Researchers measured MoAs2O7 (P21/c, Z = 4, 293 K, diffraction) and found that its volume of the unit cell is 563 Å³. When H2C3NF3 (P212121, Z = 4, 163 K, diffraction) is measured, the volume of the unit cell is 453 Å³.